- ZnTcSc2 in Fm-3m: PBEsol with the coupling to phonons electronic heat capacity coefficient γel 11.00 mJ/(mol K²)
- half-Heusler BiNiY in F-43m: DFT-PBEsol lowest zone-center optical phonon frequency (negative if imaginary) 152.3 cm^-1, average κL at 300 K 8.480 W/(m·K), Tr(κL)/3 at 300 K with zero isotopic mass variance 8.571 W/(m·K)
- marcasite FeS2 in Pnnm: DFT-PBEsol lowest zone-center optical phonon frequency (negative if imaginary) 209.0 cm^-1, average κL at 300 K 65.85 W/(m·K), Tr(κL)/3 at 300 K with zero isotopic mass variance 71.58 W/(m·K); vs observed: FeS2 (Pa-3): thermal conductivity 48 W/(m K) (300 K, steady-state longitudinal heat flow)
- inverse perovskite InLa3N: DFT-PBEsol bulk resistivity at room temperature 33.8 micro-ohm cm
- CdTe in Cmc21: PET-OMAD-S (machine-learned potential) G_Hill 13.02 GPa, modulus of elasticity (Hill average) 35.27 GPa, max. Γ phonon freq. (computed cell) 148.7 cm^-1, Poisson's ratio (Voigt–Reuss–Hill average) 0.355, longitudinal acoustic velocity (polycrystalline average) 3.152 km s⁻¹, transverse elastic wave velocity in the polycrystal 1.496 km s⁻¹; vs observed: CdTe (F-43m): shear modulus 14 GPa (polycrystal, 298 K); CdTe (phase not stated): Young's modulus 35.9 GPa (polycrystal, 77 K, hot-pressed Irtran); CdTe (zincblende, F-43m): Poisson's ratio 0.41, longitudinal speed of sound 3.4 km/s (300 K), transverse speed of sound 1.7 km/s (300 K)
- Sn4SrAs5 in R-3m: DFT-r2SCAN heat of formation -0.30 eV atom⁻¹
- VCrLiF6 in P-31c: r²SCAN+U largest atomic magnetic moment 2.48 μ_B, μ_0M_s 0.72 T, E(lowest non-FM order) − E(FM) 5.7 meV per magnetic atom
- wurtsalt ZrZnN2 in P3m1, (11-20) facet: HSE06, with the vacuum from r²SCAN+rVV10 surface ionization energy (HSE06) 4.66 eV, E_vac − E_CBM (HSE06, most stable face) 1.38 eV
- Mn4SeS3 in P-43m: DFT-r2SCAN density 3.71 g cm⁻³, energy relative to competing phases 4 meV per atom, energy of cohesion 4.11 eV atom⁻¹
- CaF2 in Fm-3m, at 8 GPa: DFT-PBE Poisson's ratio (Voigt–Reuss–Hill average) 0.323, longitudinal acoustic velocity (polycrystalline average) 7.184 km s⁻¹, transverse elastic wave velocity in the polycrystal 3.675 km s⁻¹, Debye temperature from elastic wave velocities 523.3 K; vs observed: CaF2 (Fm-3m) at ambient pressure: longitudinal speed of sound 6800 m/s, Debye temperature 470 K (calorimetric, fit at T near theta/2); CaF2 (fluorite, Fm-3m) at ambient pressure: Poisson's ratio 0.29 (isotropic polycrystal average), transverse speed of sound 3.665 km/s (295.5 K, Hill average of single-crystal constants, pulse ultrasonic)
- rock-salt SrSe in Fm-3m, biaxial ε∥ = -1.5%, (001) plane: HSE06@PBE calculated energy band gap 3.00 eV; vs observed: unstrained SrSe (NaCl type, Fm-3m): band gap 3.81 eV (single crystal, 2 K, indirect, X conduction band to Gamma valence band)
- alpha-Pt2Si, (001) biaxial strain, ε∥ = +3%, ε⊥ = 0: PW91 calculated energy band gap 0.00 eV
- Li2BeF4 in Ama2: DFT-r2SCAN ε_inf 1.65
- ordered SnS0.5Se0.5 in Amm2, nanosheet, number of layers: 4: rev-vdW-DF2 energy of cleavage 0.50 J/m^2
- ThIr3Al2 in P6/mmm: DFT-PBE density 13.62 g cm⁻³, energy relative to competing phases 61 meV per atom, energy of cohesion 6.75 eV atom⁻¹, DOS at the Fermi level 0.39 per eV per atom
- Cr2VMoO8 in Cm: r²SCAN+U largest atomic magnetic moment 2.39 μ_B, μ_0M_s 0.66 T, E(lowest non-FM order) − E(FM) 7 meV per magnetic atom
- ZnCa5O6 in P-6m2, biaxial ε∥ = -1.5%, (0001) plane: DFT-r2SCAN calculated lowest direct band-gap energy E_dir 3.025 eV
- CuAu-ordered In0.5Ga0.5P in P-4m2, biaxial ε∥ = +3%, (001) plane: HSE06@PBE calculated energy band gap 1.49 eV; vs observed: unstrained In0.5Ga0.5P (alloy): band gap 1.99 eV (13 K, direct)
- Rh2TiAl in Fm-3m: DFT-r2SCAN density 8.31 g cm⁻³, energy of cohesion 5.85 eV atom⁻¹, DOS at the Fermi level 0.72 per eV per atom
- α-BeO, under an applied pressure of 6 GPa: DFT (LDA) me* 0.69 m₀
- ordered In0.5Al0.5Sb in R3m: DFT (LDA) heat of formation -0.11 eV atom⁻¹
- Na8OF3 in R-3m: r²SCAN+rVV10 calculated energy band gap 0.00 eV
- GaAs grown at 800 °C with anion share 0.5, incorporating 43% AlAs and 10^18 magnesium atoms per cm³: VASP (PBEsol with hybrid band edges) log10 of the p-type carrier density in 1/cm³ 17.89, acceptor energy level 0.0364 eV, thermodynamic supersaturation -0.134 eV
- 1T-HfS2, nanosheet, number of layers: 3: rev-vdW-DF2 energy of cleavage 0.36 J/m^2